hybrid DFT (HSE06) gives FeAgKTe$_{2}$ in Cmme a theoretical smallest valence-to-conduction band separation at the same k-point of 1.69 eV.

DFT (PBEsol) predicts that θ-TaN (ε_[1$\bar{1}$00] = +2.25%, uniaxial) has a length of lattice vector a of 2.969 Å, a lattice parameter c of 2.862 Å, a crystal density of 15.03 g/cc, an average nearest-neighbor distance ⟨d$_{NN}$⟩ of 2.216 Å, a d$_{min}$(Ta–first shell) of 2.216 Å and a longest center-to-vertex distance in the Ta coordination polyhedron of 2.239 Å. Experimentally, unstrained TaN (hexagonal, P-62m) has a density of 14.36 g/cm³ (theoretical density). Experimentally, unstrained TaN (δ, WC type, P-6m2) has a = 2.925, c = 2.876 Å (N-deficient, TaN0.80-TaN0.90).

DFT (r2SCAN) predicts that NpCs$_{2}$O$_{4}$ in I4/mmm has a crystal density of 6.58 g/cc, an energy relative to competing phases of -104 meV/atom and an E$_{coh}$ of 5.14 eV per atom.

HSE03 predicts that LaScO3 in P-6m2 (on the lattice of LaLuO3) has a theoretical band-gap energy of 2.63 eV. In experiments on unstrained LaScO3 (Pnma), the band gap is 6.0 eV (onset of optical conductivity).